Computed values

AgCa$_{6}$In$_{2}$ (P$\bar{3}$m1)
functional: r²SCAN
magnetisation: 0.039 T
spin polarisation at Fermi level: -6 %

CaRh$_{2}$Sn$_{2}$ (I4/mmm)
functional: r²SCAN
wavelength (dip in reflectance): 500 nm
reflectance (dip in reflectance): 42 %

As$_{4}$CdGa$_{4}$Se (R3m), p-type transport
functional: r²SCAN+SOC
remark: The undoped crystal's own electrons and holes change the coefficient by 10 μV/K or more up to 10¹⁸ per cm³ at 900 K, and the second set's often at heavier doping and lower temperature too. Those values hang on the gap, and on giving electrons and holes the same relaxation time. r2SCAN usually makes a gap too narrow. HSE06 gives these bands a gap of 1.04 eV
highest power factor over relaxation time (with a coefficient of at least 100 microvolt per K, 300 K): 2.9 ×10¹⁰ W/(m K² s)

CHf$_{3}$N$_{3}$Ti (Pm$\bar{3}$m)
functional: MACE-MPA-0 (machine-learned potential)
lowest optical phonon at the zone centre (negative if imaginary): 132.3 cm⁻¹

CaCoCu2 (R3m, rhombohedral)
functional: HSE
lowest optical phonon at the zone centre (negative if imaginary): 70.67 cm⁻¹

Tl2Y2PaSe6 (C2/m)
functional: r²SCAN+rVV10
mean Bader charge (Tl): 0.60 e
mean Bader charge (Y): 1.95 e
mean Bader charge (Pa): 2.09 e
mean Bader charge (Se): -1.20 e

ScNiPt6 (P4/mmm)
functional: r²SCAN
states at the Fermi level per eV per atom of its element (Sc 3d): 0.30
states at the Fermi level per eV per atom of its element (Ni 3d): 1.06
states at the Fermi level per eV per atom of its element (Pt 5d): 0.88

Bi$_{2}$FeInO$_{6}$ (R3)
functional: r²SCAN+U shifted to the HSE06 gap
refractive index at long wavelengths: 2.34
electronic permittivity: 5.46
refractive index at 589 nm: 2.44
birefringence at long wavelengths: 0.079
birefringence at 589 nm: 0.104
Abbe number: 16

MgPb$_{2}$Se$_{5}$Zn$_{2}$ (I$\bar{4}$m2)
functional: HSE
lowest optical phonon at the zone centre (negative if imaginary): -35.25 cm⁻¹

Bi2Ge3Se6 (R3m)
functional: r²SCAN+D4
magnetic moment: 0.00 μB per atom

HfPt$_{3}$Zn$_{3}$Zr$_{2}$ (Amm2)
functional: GGA-PBEsol
volume: 16.9 Å³ per atom

Br$_{6}$Ca$_{2}$Pu (R$\bar{3}$)
functional: r²SCAN+rVV10
magnetisation: 0.22 T

NaLiCd2I6 (Cm)
functional: r²SCAN
lowest optical phonon at the zone centre (negative if imaginary): 20.22 cm⁻¹
mean electronic relative permittivity: 3.780
long-wavelength refractive index (mean over directions): 1.944

monoclinic yttria
functional: r²SCAN shifted to the HSE06 gap
onset of direct absorption at 1 per μm: 5.96 eV
computed onset above band gap: 0.35 eV
onset of direct absorption at 10 per μm: 6.50 eV
direct absorption at 589 nm: 0.00 per μm
efficiency of an ideal solar cell 0.5 μm thick by direct absorption: 0.0 %

GeHg$_{2}$Te$_{4}$ (I$\bar{4}$)
functional: r²SCAN+rVV10
bulk modulus: 33 GPa

HfMg$_{2}$O$_{4}$ (C2/m), Al$_{\mathrm{Hf}}$
functional: r²SCAN with HSE06 band edges
remark: further charges may be stable
zero phonon line (electron capture at charge 0): 3.86 eV
relaxation energy (electron capture at charge 0): 1.57 eV
mean phonon energy (electron capture at charge 0): 54 meV
lower bound on the Huang Rhys factor (electron capture at charge 0): 29.1
classical barrier to nonradiative capture (electron capture at charge 0): 0.83 eV
emission peak if radiative (electron capture at charge 0): 2.29 eV

C$_{12}$H$_{10}$N$_{2}$O$_{7}$S$_{2}$Zn$_{2}$ (P$\bar{1}$)
functional: r²SCAN+rVV10
mean Bader charge (N): -1.35 e
mean Bader charge (H): 0.22 e
mean Bader charge (Zn): 1.38 e
mean Bader charge (C): 0.17 e
mean Bader charge (O): -1.35 e
mean Bader charge (S): 2.60 e

Dy2Cu(SO4)2(TeO3)2 (P-1)
functional: r²SCAN+U
mean spins with what they induce (Cu): 1 μB

InGa2AlAs4 (Amm2), -2% uniaxial strain along [100]
functional: r²SCAN-L
volume: 24.1 Å³ per atom

(0 1 1)-oriented AgNbRb$_{2}$S$_{4}$ surface (Fddd), Rb termination above S, from the bulk band edges
functional: HSE
surface electron affinity: 1.67 eV

AuFeZr$_{2}$ (P4/mmm)
functional: r²SCAN
bulk modulus: 128 GPa

(0 0 1)-oriented CuNiZr$_{4}$ surface (I422), ISPIN = 1
functional: r²SCAN
work function: 4.07 eV

M'-yttrium tantalate (P2/c)
functional: optB86b-vdW
lattice constant a: 5.123 Å
lattice constant b: 5.449 Å
lattice constant c: 5.314 Å
cell angle β: 96.59 degrees
observed: a = 5.11, c = 5.292 Å (XRD, on the paper's own axes)

a-HfSiO$_{4}$–largely disordered Lu$_{3}$W interface, with 7 O/nm² at the interface
functional: r²SCAN with HSE06 band edges
remark: a learned potential made the glass; doubtful
hole barrier: 5.198 eV

Fe$_{7}$N$_{2}$Ni (I4/mmm)
functional: GGA-PBEsol
lowest optical phonon at the zone centre (negative if imaginary): 93.12 cm⁻¹

CaGe$_{2}$NiZn (I$\bar{4}$m2)
functional: r²SCAN
interband ε2 (3 eV): 14
interband ε2 (5 eV): 8.8

MnHfTiO6 (P42nm)
functional: r²SCAN+U
remark: without LO-TO splitting
highest zone-center phonon: 806 cm⁻¹

BaPtPb3 (I4mm)
functional: MACE-MPA-0 (machine-learned potential)
remark: without LO-TO splitting
highest zone-center phonon: 126 cm⁻¹

Y3Zn3Al (C2/m)
functional: r²SCAN
mean Bader basin volume (Y): 18.4 Å³
mean Bader basin volume (Zn): 27.3 Å³
mean Bader basin volume (Al): 19.1 Å³

Ag3NbI2F6 (C2/m)
functional: r²SCAN
energy above hull: 3 meV/atom
cohesive energy: 3.91 eV/atom
density: 5.14 g/cm³
formation energy with spin-orbit coupling: -2.002 eV/atom

B$_{6}$Ba$_{7}$O$_{18}$Tl (R$\bar{3}$)
functional: r²SCAN
magnetisation: 0.024 T
spin polarisation at Fermi level: -99 %

(2 1 3)-oriented Li$_{2}$S$_{4}$SiZn surface (I$\bar{4}$)
functional: r²SCAN+rVV10
surface energy: 0.74 J/m²